Calculated properties

crystal & symmetry & case & lab value & method & volume [Å³/atom] \\
\hline
monoclinic Cd$_2$Sn$_3$O$_8$ (cadmium tin oxide) & C2/m & - & - & r²SCAN & 13.7 \\
tetragonal BaSrRuO$_4$ (barium strontium ruthenium oxide) & I4mm & - & - & r²SCAN & 14.5 \\
In5As4Sb & I-4 & - & - & r²SCAN & 29.7 \\
tetragonal Ba$_2$CuF$_6$ (barium copper fluoride) & I4/mmm & - & Ba2CuF6 (Cmce): volume = 15.09 Å³/atom (diffraction) & r²SCAN & 14.9 \\
monoclinic LaY$_3$Sb$_2$Se$_2$ & Pm & - & - & PBEsol & 27.0 \\
orthorhombic Ag-Zr-Zn compound AgZrZn$_2$ & Amm2 & - & - & PET-OMAD-S (machine-learned potential) & 16.5 \\
tetragonal HfRh$_2$IrB (hafnium rhodium iridium boride) & P4/mmm & - & - & r²SCAN & 13.9 \\
monoclinic CuTi(PO$_4$)$_2$ & P2$_1$/m & - & - & r2SCAN+U & 11.7 \\
Ni5Rh2 & C2/c & - & - & r²SCAN & 11.7 \\
trigonal BaSi$_2$ & P$\bar{3}$m1 & +2.4% uniaxial strain along [0001] & unstrained BaSi2 (P-3m1): volume = 25.20 Å³/atom (diffraction) & WC & 25.0 \\
orthorhombic MoO5U & Pcca & - & volume = 13.80 Å³/atom (293 K, diffraction) & r2SCAN+U & 14.0 \\
rhombohedral Hf$_2$InB (hafnium indium boride) & R$\bar{3}$m & - & - & r²SCAN & 18.9 \\